Computed values

DFT (r2SCAN) run on Sc4AlC2Sb (P-6m2) finished: ΔE_hull = 104 meV per atom, cohesive energy of the solid = 5.38 eV per atom, density of states at the Fermi level = 0.27 per eV per atom, unenhanced Sommerfeld coefficient γ = 5.12 mJ/(mol K²), density = 4.10 g/cc, formation energy per atom including spin-orbit coupling = -0.697 eV per atom
PBEsol+DMFT run on Ni3In2Te2 (C2/m), with the lattice vectors of Ni3Bi2Te2 finished: Sommerfeld coefficient = 12.075 mJ/(mol K²)
r2SCAN, quasi-harmonic to first order, at constant pressure, with the electrons' part, if any run on zincblende GaAs (F-43m) finished: heat capacity at constant pressure at 300 K (r2SCAN) = 46.6 J/(mol K); vs experiment: heat capacity = 46.2 J/(mol K) (298.15 K, evaluated compilation)
DFT (r2SCAN) run on HfFe4Ge6 (I-42m) finished: ΔE_hull = 155 meV per atom, cohesive energy of the solid = 4.42 eV per atom, density of states at the Fermi level = 0.06 per eV per atom, unenhanced Sommerfeld coefficient γ = 1.5 mJ/(mol K²), density = 8.61 g/cc, formation energy per atom including spin-orbit coupling = -0.029 eV per atom
r2SCAN+U run on MnFeF5·2H2O (Imma) finished: heat capacity at constant volume (50 K) = 44 J/(mol K), heat capacity at constant volume (100 K) = 105 J/(mol K), heat capacity at constant volume (200 K) = 185 J/(mol K), heat capacity at constant volume (298 K) = 224 J/(mol K), heat capacity at constant volume (600 K) = 264 J/(mol K), heat capacity at constant volume (1000 K) = 285 J/(mol K)
PBEsol+DMFT run on ScTi3 (Cmcm) finished: Sommerfeld coefficient = 8.996 mJ/(mol K²)
DFT (r2SCAN) run on Ru3AlSi2 (P4/mmm) finished: ΔE_hull = 2 meV per atom, cohesive energy of the solid = 6.04 eV per atom, density of states at the Fermi level = 0.23 per eV per atom, unenhanced Sommerfeld coefficient γ = 3.18 mJ/(mol K²), density = 8.49 g/cc
DFT (r2SCAN) run on C15 PrOs2 (remark: 4f levels left out) finished: ΔE_hull = 41 meV per atom, density of states at the Fermi level = 1.14 per eV per atom, unenhanced Sommerfeld coefficient γ = 8.10 mJ/(mol K²), density = 15.18 g/cc, formation energy per atom including spin-orbit coupling = -0.087 eV per atom
r2SCAN+U run on Y2ZnMnO6 (P21/c) finished: heat capacity at constant volume (50 K) = 23 J/(mol K), heat capacity at constant volume (100 K) = 74 J/(mol K), heat capacity at constant volume (200 K) = 153 J/(mol K), heat capacity at constant volume (298 K) = 194 J/(mol K), heat capacity at constant volume (600 K) = 233 J/(mol K), heat capacity at constant volume (1000 K) = 243 J/(mol K)
PBEsol+DMFT run on CoNiAl2 (P4/mmm), with the lattice vectors of CoNiZn2 finished: Sommerfeld coefficient = 3.604 mJ/(mol K²)
PET-MAD, anharmonic (SCPH), at 300 K, on a structure that the potential relaxed and DFT didn't run on Ca2LaGa3ZrSi2O14 (C2), temperature: 300 finished: volume at 300 K from SCPH with a machine-learned potential = 12.83 Å3/atom, SCPH vibrational entropy S_vib at 300 K (MLIP) = 437 J/(mol K)
DFT (r2SCAN) run on CaAg2Ge2 (I4/mmm) finished: heat capacity at constant volume (50 K) = 52.5 J/(mol K), heat capacity at constant volume (100 K) = 94.0 J/(mol K), heat capacity at constant volume (200 K) = 115.0 J/(mol K), heat capacity at constant volume (298 K) = 120.5 J/(mol K), heat capacity at constant volume (600 K) = 123.5 J/(mol K), heat capacity at constant volume (1000 K) = 124.5 J/(mol K)